* SrMo3(BO3)4 (P1): r2SCAN+U average self-force constant of Sr 121 N/m, average self-force constant of Mo 399 N/m, average self-force constant of B 602 N/m, average self-force constant of O 336 N/m
* Li4NH (lithium nitride hydride) (I4_1/a): HSE06 calculated Eg^dir 3.41 eV
* TiTaNb2W4 (C2/m): r²SCAN average volume per atom 16.6 Å^3/atom
* CuCNH2S2 (P2_12_12_1): r²SCAN wavenumber of the highest-lying longitudinal polar phonon 3532 1/cm
* AgPb2Br5 (C2/c): r2SCAN + spin-orbit coupling intrinsic electron or hole concentration at 900 K 7.6e+15 cm⁻³
* Ga0.8Zr0.2O0.97N0.42/4H-SiC interface: r2SCAN with hybrid band edges (remark: a learned potential made the glass; this method failed a lab check: barrier for electrons) electron injection barrier -0.796 eV
* Ti2WFe3 (P4/mmm): PBEsol+SOC calculated Eg 0.00 eV
* CsRbMgF4 (I4mm): r²SCAN principal EFG component Vzz at the Cs site 1.36 ×10²¹ V/m², cesium electric field gradient (EFG) asymmetry parameter 0.00, Cs quadrupolar coupling magnitude 0.113 MHz, maximum cesium nuclear quadrupole resonance (NQR) frequency 0.024 MHz, principal EFG component Vzz at the Rb site 2.41 ×10²¹ V/m², rubidium electric field gradient (EFG) asymmetry parameter 0.00
* Al3Ga3N3P2As (P1), periodic 2/2 multilayer: WC (remark: doubtful: it includes the strain energy of another functional's geometry) formation energy -0.59 eV per atom
* colemanite (CaB3O4(OH)3·H2O): r²SCAN E_above_hull 3 meV/atom, E_coh 5.31 eV per atom, density 2.45 g/cm^3 [observed: density 2.42 g/cm³ (colemanite, phase I, 298 K)]
* Li4Np3TiS8 (R-3m): r²SCAN average volume per atom 20.3 Å^3/atom
* SrSbBiO6 (P312), uniaxial strain ∥ [11-20]: -1.5%: r²SCAN E(ε) − E(0) 1.471 meV/atom, uniaxial stress σ (positive in tension) -2.021 GPa
* CaCo2C2 (I4/mmm): r²SCAN volume-specific absorption cross-section σ_abs/V of a small sphere in H₂O (400–700 nm) 18 μm²/μm³, volume-specific absorption cross-section σ_abs/V of a small sphere in H₂O (700–1350 nm) 7.5 μm²/μm³
* hexagonal potassium bismuthide (P6_3/mmc), (0001) face, 10.9 Å thin film: LDA surface EA 1.49 eV
* KVBr3 (P6_3/mmc): r2SCAN+U+rVV10 E_above_hull 19 meV/atom, density 3.79 g/cm^3
* K2AgAuTe2 (P-6m2): r2SCAN+rVV10 r.m.s. amplitude of thermal vibration of K along the c-axis at T = 298 K 0.134 Å, K RMS displacement ⊥ c at 298 K 0.150 Å, r.m.s. amplitude of thermal vibration of Ag along the c-axis at T = 298 K 0.175 Å, Ag RMS displacement ⊥ c at 298 K 0.125 Å, r.m.s. amplitude of thermal vibration of Au along the c-axis at T = 298 K 0.146 Å, Au RMS displacement ⊥ c at 298 K 0.130 Å
* MgZr3As (Pm-3m): r²SCAN formation energy -0.13 eV per atom
* Ba5AlIr2O11 (Pnma): r²SCAN hole effective mass along [010] 2.0 m_e, hole effective mass along the c axis 5.8 m_e, hole mass along the a-axis 11 m_e
* Y2O2(O2) (C2/m): PBEsol formation energy -3.06 eV per atom
* YPt2In7 (I4/mmm): r²SCAN shortest Pt–In bond length 2.73 Å, shortest In–In bond length 3.12 Å, shortest Y–In bond length 3.24 Å
* Mg (0001) [P6_3/mmc] on top of Ba2HfS4 (001) [I4/mmm]: r2SCAN+rVV10 with HSE06 band edges (remark: this method failed a lab check: a barrier's change between two metals on one substrate) n-type Schottky barrier -0.398 eV, p-type Schottky barrier 2.02 eV
* Tl4CePu3Se8 (R-3m): r2SCAN+rVV10 E_above_hull 0.0 meV/atom, E_coh 4.35 eV per atom, density 8.00 g/cm^3, E_form (SOC) -1.392 eV per atom
* NiMn2Fe3(PO4)6 (P1): r2SCAN+U effective electron mass at 21° to the [011] direction 1.9 m_e, effective electron mass at 6° to the [01−1] direction 2.8 m_e, electron effective mass in a direction tilted 22 degrees from the a axis 4.3 m_e
* NaNbO3 (sodium niobate) (Pnma): HSE06 calculated Eg^dir 3.45 eV [observed: NaNbO3 (Pbcm): smallest direct gap 4.45 eV (295 K, spectroscopic ellipsometry)]